trigonal Hf2Ir2Sn in P3m1, no. 156 | DFT-PBE | formation energy: -0.76 eV atom⁻¹
hexagonal zinc monosulfide, +0.75% biaxial strain in the (0001) plane | PBEsol on HSE06 bands + SOC | mean mobility of electrons over crystal directions at 300 K: 445.9 cm2/V·s | mean mobility of electrons parallel to the strained plane at T = 300 K: 442.8 cm2/V·s | electron mobility μe normal to the strain plane at 300 K: 452.0 cm2/V·s | hole mobility μh at 300 K (averaged over directions): 37.67 cm2/V·s | mean in-plane hole mobility at 300 K (plane of strain): 39.91 cm2/V·s | μp normal to the strained plane at 300 K: 33.17 cm2/V·s; vs measured: unstrained ZnS (zincblende, F-43m): electron mobility 0.014 m²/(V s) (293 K); unstrained ZnS (β, zincblende, F-43m): hole mobility 10 cm²/(V s)
chalcopyrite ZnGeAs2 in I-42d | r²SCAN+rVV10 (remark: without LO-TO splitting) | maximum zone-center phonon frequency (no LO-TO splitting): 275 cm^-1; vs measured: highest zone-centre phonon 276 cm⁻¹ (room-temperature micro-Raman)
cubic SrCaNF in F-43m, no. 216 | DFT-r2SCAN | net spin moment: 0.00 μB per atom
trigonal CaNb2CN2 in P-3m1, no. 164 | DFT-PBE | formation energy: -0.98 eV atom⁻¹
aluminium nitride, +1% biaxial strain in the (0001) plane | HSE06@PBE | calculated smallest valence-to-conduction band gap at the same k-point: 5.306 eV; vs measured: unstrained AlN (adamantine, P63mc): band gap 6.2 eV (300 K)
L12 Pd3Sn in Pm-3m, no. 221 | PET-OMAD-S (machine-learned potential) (remark: without LO-TO splitting) | maximum zone-center phonon frequency (no LO-TO splitting): 203 cm^-1
lithium fluoride | DFT-PBE | electron band mass: 0.86 m0
delta-AuSn in P63/mmc, -1.6% biaxial strain in the (11-20) plane | DFT-PBEsol | electron-phonon resistivity at 300 K: 11.4 uOhm cm; vs measured: unstrained AuSn (P63/mmc): resistivity 11.1 μΩ cm (298 K)
hexagonal Co2HfSi in P63/mmc, no. 194 | DFT-r2SCAN | volumetric mass density: 10.04 g/cm^3 | energy relative to the most stable decomposition products: 137 meV/atom | atomization energy per atom: 5.62 eV atom⁻¹ | DOS at the Fermi level: 0.71 per eV per atom
trigonal lead(II) hexacyanoferrate(II) in P-3, no. 147 | r²SCAN+rVV10 | static dielectric constant: 11.4
orthorhombic La6CoInSi in Immm, no. 71 | DFT-r2SCAN | volumetric mass density: 6.23 g/cm^3 | energy relative to the most stable decomposition products: 43 meV/atom | atomization energy per atom: 4.29 eV atom⁻¹ | DOS at the Fermi level: 0.80 per eV per atom
TlCuTe in P213 | DFT-r2SCAN | volumetric mass density: 7.87 g/cm^3 | atomization energy per atom: 2.92 eV atom⁻¹
monoclinic KMnCr2S5 in C2/m, no. 12 | DFT-r2SCAN | volumetric mass density: 3.37 g/cm^3 | energy relative to the most stable decomposition products: 60 meV/atom | atomization energy per atom: 3.96 eV atom⁻¹ | DOS at the Fermi level: 0.16 per eV per atom
tetragonal CuGaI4 in I-4, no. 82 | DFT-r2SCAN | volumetric mass density: 4.69 g/cm^3 | energy relative to the most stable decomposition products: -32 meV/atom | atomization energy per atom: 2.44 eV atom⁻¹
hexagonal tantalum(III) nitride in P-62m, no. 189 | DFT-PBEsol | electron-phonon resistivity at 300 K: 10.7 uOhm cm; vs measured: resistivity 128 μΩ cm (ε)
rock-salt lanthanum monosulphide in Fm-3m, no. 225 | DFT-PBE | DOS within ~0.2 eV of EF: 0.578 states/eV per atom | avg. Fermi velocity vF: 6.905 10⁵ m/s
rutile-type rhodium(IV) oxide | DFT-r2SCAN | DOS within ~0.2 eV of EF: 0.604 states/eV per atom | polarization-averaged intraband plasma energy: 3.665 eV | free-carrier plasma energy in the ab plane: 3.854 eV | Drude plasma frequency for light polarized along c: 3.256 eV | direction-averaged ρλ: 11.26 10⁻¹⁶ Ω m² | ρ0λ within the basal plane: 10.70 10⁻¹⁶ Ω m²
Hg4O2BrF in C2 | r²SCAN+D4 | mean atomic volume: 23.1 Å3/atom
rhombohedral Tl3AsS3 in R3m, no. 160 | r²SCAN+rVV10 | formation energy: -0.39 eV atom⁻¹
orthorhombic AgCa2LaS4 in Cmmm, no. 65 | DFT-HSE06 | calculated smallest direct band-gap energy Eg,dir: 3.30 eV
AgBiPCl in R3m, sheet, 3 layers | r²SCAN+D3(BJ) (remark: doubtful) | work function Φ: 3.50 eV
cubic Mg2PdSb in Fm-3m, no. 225 | r²SCAN+rVV10 | mean atomic volume: 19.1 Å3/atom
hexagonal YAgO2 in P63/mmc, no. 194 | DFT (LDA) | second-order elastic constant C33: 291.5 GPa | second-order elastic constant C44: 8.76 GPa | VRH Poisson's ratio: 0.389